Simulation summary

- tetragonal BaSrTe₄ [P4/nbm, #125]: r2SCAN+rVV10 isochoric heat capacity (50 K) 89.4 J/(mol K), isochoric heat capacity (100 K) 127.8 J/(mol K), isochoric heat capacity (200 K) 143.4 J/(mol K), isochoric heat capacity (298 K) 147.0 J/(mol K), isochoric heat capacity (600 K) 148.8 J/(mol K), isochoric heat capacity (1000 K) 149.4 J/(mol K)
- La2CuZnAs2O2 [P-4m2]: r2SCAN isochoric heat capacity (50 K) 59.2 J/(mol K), isochoric heat capacity (100 K) 118.4 J/(mol K), isochoric heat capacity (200 K) 165.6 J/(mol K), isochoric heat capacity (298 K) 181.6 J/(mol K), isochoric heat capacity (600 K) 194.4 J/(mol K), isochoric heat capacity (1000 K) 197.6 J/(mol K)
- tetragonal H₇Mg₂Sm [P4₁2₁2, #92]: r2SCAN isochoric heat capacity (50 K) 19 J/(mol K), isochoric heat capacity (100 K) 44 J/(mol K), isochoric heat capacity (200 K) 77 J/(mol K), isochoric heat capacity (298 K) 110 J/(mol K), isochoric heat capacity (600 K) 184 J/(mol K), isochoric heat capacity (1000 K) 221 J/(mol K)
- monoclinic BaF₈In₂ [C2/m, #12]: r2SCAN isochoric heat capacity (50 K) 44 J/(mol K), isochoric heat capacity (100 K) 119 J/(mol K), isochoric heat capacity (200 K) 205 J/(mol K), isochoric heat capacity (298 K) 238 J/(mol K), isochoric heat capacity (600 K) 264 J/(mol K), isochoric heat capacity (1000 K) 271 J/(mol K)
- orthorhombic GdMn₂O₅: r2SCAN+U isochoric heat capacity (50 K) 16.0 J/(mol K), isochoric heat capacity (100 K) 50.4 J/(mol K), isochoric heat capacity (200 K) 112.8 J/(mol K), isochoric heat capacity (298 K) 148.0 J/(mol K), isochoric heat capacity (600 K) 184.0 J/(mol K), isochoric heat capacity (1000 K) 193.6 J/(mol K)
- NH4Al(BH4)4 [Fddd]: r2SCAN+rVV10 isochoric heat capacity (50 K) 42 J/(mol K), isochoric heat capacity (100 K) 96 J/(mol K), isochoric heat capacity (200 K) 179 J/(mol K), isochoric heat capacity (298 K) 237 J/(mol K), isochoric heat capacity (600 K) 372 J/(mol K), isochoric heat capacity (1000 K) 486 J/(mol K)
- beta-manganese(IV) oxide (MnO2) [P4₂/mnm, #136]: r2SCAN+U isochoric heat capacity (50 K) 2.1 J/(mol K), isochoric heat capacity (100 K) 12.9 J/(mol K), isochoric heat capacity (200 K) 36.6 J/(mol K), isochoric heat capacity (298 K) 51.3 J/(mol K), isochoric heat capacity (600 K) 67.2 J/(mol K), isochoric heat capacity (1000 K) 72.0 J/(mol K) [expt.: heat capacity = 54.14 J/(mol K) (pyrolusite, 298 K)]
- hexagonal BaN₇Si₄Y [P6₃mc, #186]: r2SCAN isochoric heat capacity (50 K) 21 J/(mol K), isochoric heat capacity (100 K) 68 J/(mol K), isochoric heat capacity (200 K) 147 J/(mol K), isochoric heat capacity (298 K) 204 J/(mol K), isochoric heat capacity (600 K) 281 J/(mol K), isochoric heat capacity (1000 K) 307 J/(mol K)
- monoclinic Ba₃BrTl [P2₁/m, #11]: r2SCAN+rVV10 isochoric heat capacity (50 K) 92.5 J/(mol K), isochoric heat capacity (100 K) 115.0 J/(mol K), isochoric heat capacity (200 K) 122.0 J/(mol K), isochoric heat capacity (298 K) 123.5 J/(mol K), isochoric heat capacity (600 K) 124.5 J/(mol K), isochoric heat capacity (1000 K) 124.5 J/(mol K)
- orthorhombic Cu₂O₅Y₂ [Pnma, #62]: r2SCAN isochoric heat capacity (50 K) 29.7 J/(mol K), isochoric heat capacity (100 K) 79.2 J/(mol K), isochoric heat capacity (200 K) 147.6 J/(mol K), isochoric heat capacity (298 K) 180.9 J/(mol K), isochoric heat capacity (600 K) 211.5 J/(mol K), isochoric heat capacity (1000 K) 219.6 J/(mol K) [expt.: Cu2O5Y2 (Pna21): heat capacity = 184.3 J/(mol K) (powder, 298.15 K, adiabatic calorimetry)]
- rhombohedral Br₆PbRb₄ [R3̄c, #167]: r2SCAN+rVV10 isochoric heat capacity (50 K) 190 J/(mol K), isochoric heat capacity (100 K) 248 J/(mol K), isochoric heat capacity (200 K) 267 J/(mol K), isochoric heat capacity (298 K) 271 J/(mol K), isochoric heat capacity (600 K) 274 J/(mol K), isochoric heat capacity (1000 K) 274 J/(mol K)
- monoclinic BFKO₄P [Cc, #9]: r2SCAN isochoric heat capacity (50 K) 25.6 J/(mol K), isochoric heat capacity (100 K) 55.2 J/(mol K), isochoric heat capacity (200 K) 95.2 J/(mol K), isochoric heat capacity (298 K) 123.2 J/(mol K), isochoric heat capacity (600 K) 168.0 J/(mol K), isochoric heat capacity (1000 K) 186.4 J/(mol K)